DFT results

Li3IrH2 in P-3m1 was studied in DFT-r2SCAN, where its energy of formation equals -0.38 eV/atom. Within DFT-r2SCAN, ThPtAl in P-62m is found to have an energy of formation of -1.15 eV/atom. Within DFT (LDA), ScRh3 in Pm-3m is found to have a volume of 14.2 Å³/atom. In the lab, it shows a volume of 14.81 Å³/atom (diffraction). Within DFT-r2SCAN, the (100) surface plane of IrB3S3 in Cmc21 is found to have a surface ionization energy of 5.77 eV. HfSnF6 in C2/m was studied in r2SCAN+rVV10, where its energy of formation equals -3.40 eV/atom. Within DFT-HSE06, CuGaS2 in Cm is found to have a calculated least direct gap of 1.60 eV. In the lab, CuGaS2 (I-42d) shows a band gap of 2.33 eV. Within a calculation of effective masses (r2SCAN on HSE06's structure, without spin-orbit coupling), LiSi2N3 in Cmc21 is found to have a hole mass in the lightest direction of 0.97 mₑ, a hole mass in the heaviest direction of 5.36 mₑ, a holes' distance to the next band at their edge of 0.11 eV, an electrons' least distance to the next band, among the states near their edge of 0.12 eV and a holes' least distance to the next band, among the states near their edge of 0.00 eV. Within DFT-r2SCAN, In3AsSe3 in R3m is found to have a volume of 29.2 Å³/atom. perovskite CsCdF3 was studied in DFT-PBEsol, where its lowest optical phonon at the zone centre (negative if imaginary) equals 76.05 cm⁻¹, its mean lattice thermal conductivity at 300 K equals 1.415 W/(m K) and its mean lattice thermal conductivity at 300 K with a single isotope of each element equals 1.417 W/(m K). BaBe2N2 in I4/mcm (temperature: 300) was studied in Boltzmann equation in PET-MAD (on a structure that the potential relaxed and DFT didn't), where its free path beyond which half of the heat is carried at 300 K by the Boltzmann equation in a learned potential equals 14.4 nm. Within PET-OMat-S (machine-learned potential), TiTaCu2 in Pmmm is found to have a volume of 14.7 Å³/atom. Within r2SCAN, of the electrons alone, at long wavelengths, Rb4WO5 in C2 is found to have a refractive index of 1.693 and a birefringence of 0.110.